Formula  Symmetry  Theory  Result  lab value
Mn3(SeO3)3·H2O  P-1, No. 2  HSE06  maximum absolute local magnetic moment on Mn (atomic-sphere integration) 4.28 Bohr magnetons  ordered moment 4.3 μB (triclinic selenite hydrate, for Mn, 2 K, neutron powder diffraction)
Mo2WO6  P4_2/mnm, No. 136  HSE06  maximum absolute local magnetic moment on Mo (atomic-sphere integration) 1.61 Bohr magnetons  -
Be3Mn4Ge3O12S  P-43n  HSE06  maximum absolute local magnetic moment on Mn (atomic-sphere integration) 4.11 Bohr magnetons  -
Y2NiGe2  C2/m  HSE06  maximum absolute local magnetic moment on Y (atomic-sphere integration) 0.14 Bohr magnetons  -
IrCuTlBr6  C2, No. 5  HSE06  maximum absolute local magnetic moment on Cu (atomic-sphere integration) 0.58 Bohr magnetons  -
Al2ScBa3O8  C2/m, No. 12  HSE06  maximum absolute local magnetic moment on O (atomic-sphere integration) 0.42 Bohr magnetons  -
Pa2Se4I  Ima2, No. 46  HSE06  maximum absolute local magnetic moment on Pa (atomic-sphere integration) 0.93 Bohr magnetons  -
Ce2ONTe  I-4m2  HSE06  maximum absolute local magnetic moment on Ce (atomic-sphere integration) 0.55 Bohr magnetons  -
pyrochlore FeF3  -  HSE06  maximum absolute local magnetic moment on Fe (atomic-sphere integration) 4.13 Bohr magnetons; maximum absolute local magnetic moment on F (atomic-sphere integration) 0.16 Bohr magnetons  ordered moment 3.32 μB (pyrochlore, for Fe, neutron diffraction)
SnFe2LaO6  P1, No. 1  HSE06  maximum absolute local magnetic moment on Fe (atomic-sphere integration) 3.96 Bohr magnetons  -
Nb3Br8  P-3m1  HSE06  maximum absolute local magnetic moment on Nb (atomic-sphere integration) 0.19 Bohr magnetons  -
Ba5Y8Ni4O21  I4/m  HSE06  maximum absolute local magnetic moment on Ni (atomic-sphere integration) 1.63 Bohr magnetons  -
MoVCr2O6  R3, No. 146  HSE06  maximum absolute local magnetic moment on Cr (atomic-sphere integration) 2.39 Bohr magnetons; maximum absolute local magnetic moment on Mo (atomic-sphere integration) 1.63 Bohr magnetons; maximum absolute local magnetic moment on V (atomic-sphere integration) 1.57 Bohr magnetons  -
double perovskite ReMnCa2O6  -  HSE06  maximum absolute local magnetic moment on Mn (atomic-sphere integration) 4.14 Bohr magnetons; maximum absolute local magnetic moment on Re (atomic-sphere integration) 0.37 Bohr magnetons  ordered moment 4.35 μB (for Mn, at 2 K, by neutron diffraction, on a powder), ordered moment 0.22 μB (monoclinic double perovskite, for Re, 2 K, neutron powder diffraction)
WK2F6  C2/m, No. 12  HSE06  maximum absolute local magnetic moment on W (atomic-sphere integration) 0.91 Bohr magnetons  -
Cr2CuBaO8  P-1, No. 2  HSE06  maximum absolute local magnetic moment on Cu (atomic-sphere integration) 0.77 Bohr magnetons  -
Ni2GdO4  C2/c, No. 15  HSE06  maximum absolute local magnetic moment on Gd (atomic-sphere integration) 6.88 Bohr magnetons; maximum absolute local magnetic moment on Ni (atomic-sphere integration) 1.66 Bohr magnetons  -
VBiCsI6  P312, No. 149  HSE06  maximum absolute local magnetic moment on V (atomic-sphere integration) 2.70 Bohr magnetons  -
AcMnAsO6  P312  HSE06  maximum absolute local magnetic moment on Mn (atomic-sphere integration) 2.63 Bohr magnetons  -
ScBi2SrO6  R3, No. 146  HSE06  maximum absolute local magnetic moment on O (atomic-sphere integration) 0.16 Bohr magnetons; maximum absolute local magnetic moment on Bi (atomic-sphere integration) 0.12 Bohr magnetons  -
BaMnSnF6  P3  HSE06  maximum absolute local magnetic moment on Mn (atomic-sphere integration) 4.22 Bohr magnetons  -
FeAgRbBr5  C2/c, No. 15  HSE06  maximum absolute local magnetic moment on Fe (atomic-sphere integration) 3.92 Bohr magnetons; maximum absolute local magnetic moment on Br (atomic-sphere integration) 0.13 Bohr magnetons  -
Fr2TlVF6  R-3m  HSE06  maximum absolute local magnetic moment on V (atomic-sphere integration) 1.56 Bohr magnetons  -
CoSiF6  R-3, No. 148  HSE06  maximum absolute local magnetic moment on Co (atomic-sphere integration) 2.68 Bohr magnetons  -
YbCoB5O10  P21/c  HSE06  maximum absolute local magnetic moment on Co (atomic-sphere integration) 2.62 Bohr magnetons; maximum absolute local magnetic moment on Yb (atomic-sphere integration) 0.99 Bohr magnetons  -
FeP3O9  P-1, No. 2  HSE06  maximum absolute local magnetic moment on Fe (atomic-sphere integration) 4.05 Bohr magnetons  -
MnZnBi2O6  P4mm, No. 99  HSE06  maximum absolute local magnetic moment on Mn (atomic-sphere integration) 2.46 Bohr magnetons  -
HgVBr3  P-1  HSE06  maximum absolute local magnetic moment on V (atomic-sphere integration) 1.84 Bohr magnetons  -
SnNiAc2O6  P2_1/c, No. 14  HSE06  maximum absolute local magnetic moment on Ni (atomic-sphere integration) 1.72 Bohr magnetons  -
SrLaFe2O6  P21/m  HSE06  maximum absolute local magnetic moment on Fe (atomic-sphere integration) 3.79 Bohr magnetons; maximum absolute local magnetic moment on O (atomic-sphere integration) 0.12 Bohr magnetons  -
CrYSr3O6  R-3c, No. 167  HSE06  maximum absolute local magnetic moment on Cr (atomic-sphere integration) 2.46 Bohr magnetons  -
SnFeCdO4  Imma, No. 74  HSE06  maximum absolute local magnetic moment on Fe (atomic-sphere integration) 3.48 Bohr magnetons  -